Simulation summary

Formula  Space group  System  measured  Functional  Remark  Result
wurtzite-stannite Cu2ZnGeS4  Pmn21  Sn substituting for Ge, 1 in 4  -  MACE-MPA-0 (machine-learned potential)  -  energy of substitution 0.0 eV
CuTa2Se6 (copper tantalum selenide)  C2/m, no. 12  -  -  r²SCAN+rVV10  -  formation energy per atom -0.7 eV/atom
Y0.7Mg0.3O1.35–GaN interface  -  -  -  r²SCAN with hybrid band edges  a learned potential made the glass  valence band discontinuity (hole barrier) 1.123 eV
CdAs2 (cadmium diarsenide)  I4122, no. 98  silicon atom occupying an arsenic lattice site (Si_As), at the defect's most favorable μ limit  -  r²SCAN+rVV10 with HSE06 band edges  -  defect formation energy of the 0 charge state for EF at the valence band edge 1.81 eV; defect formation energy of the -1 charge state for EF at the valence band edge 1.82 eV
Pd2As2O7  C2/c  -  -  r²SCAN  -  electron band mass 1.60 m₀
PbO (lead(II) oxide)  Pnma, no. 62  holes  -  HSE06 + SOC  -  Seebeck coefficient (1e+18 cm⁻³ doping, 300 K) 570 uV/K; Seebeck coefficient (1e+19 cm⁻³ doping, 300 K) 373 uV/K; Seebeck coefficient (1e+20 cm⁻³ doping, 300 K) 185 uV/K; Seebeck coefficient (1e+21 cm⁻³ doping, 300 K) 78 uV/K
Pd-Au-In compound Pd12AuIn3  P4/mmm, no. 123  -  -  r²SCAN  -  C11 191 GPa; C12 149 GPa; C13 153 GPa; C33 191 GPa; C44 73.0 GPa; C66 65.8 GPa
Mn2CoGe (manganese cobalt germanide)  I-4m2, no. 119  -  -  r²SCAN  -  shear modulus G 75 GPa; modulus of elasticity 187 GPa
Sr2GaSnN (strontium gallium tin nitride)  P21/m, no. 11  -  -  r²SCAN+rVV10  -  shear modulus G 33.1 GPa; modulus of elasticity 81.0 GPa; Poisson ratio 0.22; density ρ 4.96 g/cc; bulk modulus (K) 47.6 GPa; universal elastic anisotropy (AU) 0.29
CoTiN (cobalt titanium nitride)  P4/nmm, no. 129  double counting: fixed, bands: r2scan, kelvin: 600  -  r²SCAN+DMFT at 600 K with a fixed double counting  -  smaller of the magnetic-ion shares of the valence and conduction band edge states in DMFT, taken as 0 when no gap exists or a wide band sets it 0.00 %
Nb6BiSb  Fmmm  -  -  r²SCAN  -  formation energy per atom 0.1 eV/atom
SrRh2P2 (strontium rhodium phosphide)  I4/mmm, no. 139  -  -  r²SCAN  -  Drude plasma frequency 4.32 eV; root-mean-square Fermi velocity 4.91 ×10⁵ m/s; bulk resistivity × electron mean free path 13.9 ×10⁻¹⁶ Ω m²; minimum plasma frequency 3.87 eV; highest plasma frequency ωp in any direction 4.53 eV; resistivity–mean free path product along the best axis 12.5 ×10⁻¹⁶ Ω m²
Ba2BiAlSe5 (barium bismuth aluminum selenide)  Cmc21, no. 36  -  -  r²SCAN+rVV10  -  Pugh's ratio B/G 2.01; speed of sound (longitudinal) 3.49 km/s; shear sound velocity 1.91 km/s; average sound speed v_avg 2.13 km/s; θD 205 K; κ_min 0.42 W m-1 K-1
SiBiTe3  P21/m, no. 11  -  SiBiTe3 (R-3): band gap = 0.25 eV (infrared absorption edge)  HSE06  -  theoretical band-gap energy 0.0 eV
NdRhIn5  P4/mmm  -  -  r²SCAN  metallic, and in good metals electrons carry most of the heat  Pugh's ratio B/G 1.82; speed of sound (longitudinal) 4.00 km/s; shear sound velocity 2.25 km/s; average sound speed v_avg 2.50 km/s; θD 260 K; κ_min 0.58 W m-1 K-1
Cu2AgZn  P4/mmm  -  -  HSE06  -  atomic volume 14 A^3/atom
MgY2SiO6  R-3  -  -  GGA-PBEsol  -  lowest q = 0 optical phonon frequency ν_opt (minus sign if imaginary) 86.47 1/cm; mean electronic dielectric constant ε∞ 4.245; long-wavelength index of refraction (isotropic average) 2.060; double refraction (ne − no) -0.044
In2ZrCl6 (indium zirconium chloride)  R-3, no. 148  at the lattice parameters of In2ZrBr6  -  DSH  -  theoretical direct band gap 4.843 eV
Ba8BiAs3I4  R-3m, no. 166  -  -  r²SCAN+rVV10  -  mean Bader charge on barium atoms 1.35 e; mean Bader charge on bismuth atoms -1.78 e; mean Bader charge on arsenic atoms -1.89 e; mean Bader charge on iodine atoms -0.83 e
YB4  P4/mbm  holes  -  r²SCAN + SOC  The undoped crystal's own electrons and holes change the coefficient by 10 μV/K or more up to 10²¹ per cm³ at 300 K, up to 10²¹ at 600 K and up to 10²¹ at 900 K, and the second set's often at heavier doping and lower temperature too. Those values hang on the overlap, and on giving electrons and holes the same relaxation time. r2SCAN can close a real gap. HSE06 gives these bands no gap  maximum S²σ/τ at 300 K 0.11 ×10¹⁰ W/(m K² s); maximum S²σ/τ at 600 K 1.2 ×10¹⁰ W/(m K² s); maximum S²σ/τ at 900 K 2.9 ×10¹⁰ W/(m K² s)
Fe-Co-Pt-Ni compound Fe8Co3Pt2Ni3  Amm2, no. 38  -0.8% (100) biaxial strain  -  EAM (force field)  -  strain energy per atom 1.187 meV/atom; average of the two in-plane principal stresses (tension taken as positive) -2.057 GPa
epsilon-indium(III) sulfide  -  -  volume = 21.83 Å³/atom (diffraction)  r²SCAN  -  atomic volume 22 A^3/atom
BeZnS2  Pmc21  -  -  PET-MAD-S 1.6 (machine-learned potential)  without LO-TO splitting  ω_max(Γ) 587 1/cm
IrPdP (iridium palladium phosphide)  P4/nmm, no. 129  -  -  r²SCAN  -  atomic volume 15 A^3/atom